tetragonal cuprous aluminum tetrabromide (No. 112) was studied in r2SCAN with spin–orbit coupling, where its SOC-corrected r2SCAN band gap equals 2.75 eV. Experiment gives it an optical gap of 4.39 eV (powder, diffuse reflectance onset).

trigonal Hf2GeO6 (No. 150) was studied in r2SCAN+U, where its ΔE_f equals -3.21 eV atom⁻¹.